We ran r²SCAN with HSE06 band edges on Eu(Ca) in Ca₃Ga₂P₄ (#15) (4e site at (0, 0.1, 0.25), most favorable growth conditions for the defect) and found that its formation energy with Fermi level in mid gap is 0.11 eV.
When Al₄MgNi (#51) is calculated with r²SCAN, the absorption of a small sphere in water (400 to 700 nm) is 8.4 μm²/μm³ and the absorption of a small sphere in water (700 to 1350 nm) is 3.2 μm²/μm³.
When HfV₈W₃ (#156) is calculated with r²SCAN, the energy of formation is -0.04 eV/atom.
We ran HSE on O on As's site next to O on As's site in zinc-blende GaAs (F-43m) and found that its net spin moment (charge +2) is 0 μB.
When the (Cᵢ–P(C)) defect complex in 4H-silicon carbide is calculated with r²SCAN, the binding energy (positive if they attract) (P_C(+1) + C_i(+1) → P_C–C_i(+2)) is -0.33 eV, the binding energy (positive if they attract) (P_C(+1) + C_i(0) → P_C–C_i(+1)) is -0.04 eV and the binding energy (positive if they attract) (P_C(+1) + C_i(-2) → P_C–C_i(-1)) is 1.00 eV.
When AuBa₆Zn (#139) is calculated with r²SCAN, the calculated band gap is 0.00 eV.
When Al(110) covered by Co₂MnSi(110) is calculated with r²SCAN+rVV10, the work of separation is 3.45 J/m², the shortest distance across is 2.38 Å and the contact potential is 0.572 eV.
When neutral V(Mg) in ordered MgSe₀.₇₅S₀.₂₅ (#121) (Mg-rich growth conditions) is calculated with r²SCAN+rVV10, the defect formation energy is 5.94 eV.
When bismuth oxyiodate (BiO(IO₃)) (#29) is calculated with r²SCAN+rVV10, the mean Bader basin volume (Bi) is 17.9 Å³, the mean Bader basin volume (I) is 14.8 Å³ and the mean Bader basin volume (O) is 13.9 Å³.
When CoCr₆Rh (#115) (superlattice period 2 + 2) is calculated with MS0 (remark: doubtful: the cell isn't fully relaxed), the energy of formation is 0.23 eV/atom.
We ran r²SCAN on HfSiAs (P4/nmm) and found that its unscreened plasma energy of free electrons is 5.19 eV, its least unscreened plasma energy over polarisations is 2.67 eV, its lowest plasmon is 19.61 eV, its sunlight absorbed by an opaque piece is 48 %, its daylight through a 10 nm film is 29 % and its width of hyperbolic range is 0.00 eV.
When AuGaHf (#216) (for T = 600 K) is calculated with r²SCAN, the frequency below which heat is carried in 100 nm grains (50%) is 64 cm-1 and the frequency below which heat is carried in 100 nm grains (90%) is 136 cm-1.
We ran r²SCAN+U on KFe(HSO₄)(SO₄)·2H₂O (#1) and found that its net moment is 0.21 μB/atom.
We ran r²SCAN+rVV10 on kesterite copper zinc germanium sulfide and found that its lattice thermal conductivity along a at 300 K by the Boltzmann equation in r2SCAN is 9.24 W/(m K), its lattice thermal conductivity along b at 300 K by the Boltzmann equation in r2SCAN is 9.24 W/(m K), its lattice thermal conductivity along c at 300 K by the Boltzmann equation in r2SCAN is 9.13 W/(m K), its free path beyond which half of the heat is carried at 300 K by the Boltzmann equation in r2SCAN is 152.2 nm, its mean lattice thermal conductivity with one isotope of each element at 300 K by the Boltzmann equation in r2SCAN is 9.31 W/(m K) and its share of the heat-carrying phonons' scattering that is by four-phonon collisions at 300 K by the Boltzmann equation in r2SCAN is 14.4 %.
We ran HSE06 with spin–orbit coupling on conduction electrons in rock-salt barium sulfide (#225) and found that its highest power factor over relaxation time (300 K) is 10 ×10¹⁰ W/(m K² s), its highest power factor over relaxation time (600 K) is 29 ×10¹⁰ W/(m K² s) and its highest power factor over relaxation time (900 K) is 53 ×10¹⁰ W/(m K² s).
When ordered K₀.₆₂₅Na₀.₃₇₅Ta₀.₃₇₅Nb₀.₆₂₅O₃ (#1) is calculated with r²SCAN, the shear modulus is 48 GPa and the Young's modulus is 130 GPa.
When Hf₅RhRu₄ (#123) ((001) biaxial strain, ε = +2%) is calculated with HSE, the calculated band gap is 0.00 eV.
When Cu₂Se₂Sr (#62) is calculated with r²SCAN, the hole mass (along b) is 0.27 m_e, the hole mass (along a) is 2.4 m_e and the hole mass (along c) is 2.4 m_e.
We ran r²SCAN+rVV10 on Nb₂S₄Se₂W (#8) and found that its calculated band gap is 0.00 eV.
When ordered BiSbSe₁.₅Te₁.₅ (#12) is calculated with r²SCAN+D3(BJ)-ATM, the calculated widest gap near the Fermi level is 0.410 eV and the calculated gap between filled and empty levels is 0.410 eV.
We ran r²SCAN on O₂₈Pa₃Si₃ThV₅ (#1) and found that its volume is 18.8 Å³/atom.
When Sc3NiCu2 (Cmmm) (+1.5% biaxial strain in the (001) plane) is calculated with r²SCAN, the calculated band gap is 0.00 eV.
When LiLa2Rh4As3 (P-4m2) is calculated with r²SCAN, the colour CIELAB (L*) is 73, the colour CIELAB (a*) is 3, the colour CIELAB (b*) is -3 and the colour CIELAB (C*) is 4.
When Mg₂Se₄Si (#164) is calculated with r²SCAN, the onset of strong absorption (10 per μm) is 3.663 eV, the reflectance at 589 nm is 20.14 %, the refractive index at 589 nm is 2.626, the extinction coefficient at 589 nm is 0.063, the refractive index at 193 nm is 2.737 and the extinction coefficient at 193 nm is 1.607.
We ran r²SCAN on AsIr₆Mn₇Na (#129) and found that its largest atomic moment is 3.54 μB and its lead of parallel spins over the best other order is -169 meV per magnetic atom.
We ran r²SCAN on NaO₂Sc (#166) and found that its volume is 14.1 Å³/atom. Measurements on it find a volume of 11.77 Å³/atom (diffraction).
We ran r²SCAN shifted to the HSE06 gap on Cu₂Na₂PaSe₄ (#12) and found that its refractive index at long wavelengths is 2.51, its electronic permittivity is 6.29, its refractive index at 589 nm is 2.72, its birefringence at long wavelengths is 0.200, its birefringence at 589 nm is 0.232 and its onset of direct absorption at 1 per μm is 1.65 eV.
We ran r²SCAN on Eu₂H₆Os (#225) and found that its sizes of spin moments (with spin-orbit coupling, Eu) is 6.74 μB and its net spin moment (with spin-orbit coupling) is 13.95 μB per formula unit.
When MnAu5Zn4 (P4/mmm) is calculated with r²SCAN, the states at Fermi level with spin-orbit coupling is 0.28 per eV per atom.
We ran r²SCAN on Ca₂MnPt₂ (#71) and found that its density is 8.13 g/cm³, its energy above competing phases is -21 meV/atom, its cohesive energy is 4.61 eV/atom and its states at Fermi level is 0.47 per eV per atom.
When the (110) surface of WSnS3Se (Imm2) (10.2 Å film) is calculated with GGA-PBEsol, the density of states within about 0.2 eV of the Fermi level is 0.407 states/eV per atom.
When ordered Ga₀.₇₅Al₀.₂₅As₀.₂₅Sb₀.₇₅ (#25) ((100) biaxial strain, ε = +1.2%) is calculated with r²SCAN, the energy relative to the unstrained cell is 3.085 meV/atom and the mean in-plane stress, positive in tension is 1.485 GPa.